Simulation summary

Calculations on AsCl₆Ga (R-3, no. 148) with GGA-PBEsol yield a compression modulus of 33 GPa.
With r2SCAN+U, we obtain for Mn₄O₁₂Sr₇ (P2₁/c, no. 14) a compression modulus of 89 GPa.
Calculations on GaMgSc₂ (Fm-3m, no. 225) with r2SCAN meta-GGA yield a compression modulus of 69 GPa.
Calculations on F₆ORa₄ (P4₂/nmc, no. 137) with r2SCAN meta-GGA yield a compression modulus of 51 GPa.
With r2SCAN meta-GGA, we obtain for CCs₂F₂O₃PbSrTe (P-6m2, no. 187) a compression modulus of 38 GPa.
Calculations on C₁₂H₂₂ClNO₄ (P2₁, no. 4) with r2SCAN+rVV10 yield a compression modulus of 15 GPa.
Calculations on BaInMg (P4/nmm, no. 129) with r2SCAN meta-GGA yield a compression modulus of 27 GPa.
Calculations on ScPtIn (P-62m) with r2SCAN meta-GGA yield a compression modulus of 120 GPa.
With r2SCAN meta-GGA, we obtain for O₅Se₂Zn (C2/c, no. 15) a compression modulus of 52 GPa.
Calculations on CrNiO₃ (P-1, no. 2) with r2SCAN+U yield a compression modulus of 204 GPa.
Calculations on DyCo2Ge2 (I4/mmm) with r2SCAN meta-GGA yield a compression modulus of 125 GPa.
With r2SCAN meta-GGA, we obtain for AsMnPd (P-62m, no. 189) a compression modulus of 119 GPa.
With GGA-PBEsol, we obtain for C₂NTi₃ (I4/mmm, no. 139) a compression modulus of 281 GPa.
Calculations on AuGeLa₂ (Fm-3m, no. 225) with SevenNet-l3i5 (machine-learned potential) yield a compression modulus of 66 GPa.
With r2SCAN meta-GGA, we obtain for Ag₂AlAuF₆ (C2/m, no. 12) a compression modulus of 59 GPa.
Experimentally, Se2V (P-3m1) has a bulk modulus of 46.5 GPa (1T trigonal, 300 K, high-pressure powder x-ray diffraction). Calculations on 1T-Se₂V with optB88-vdW yield a compression modulus of 38 GPa.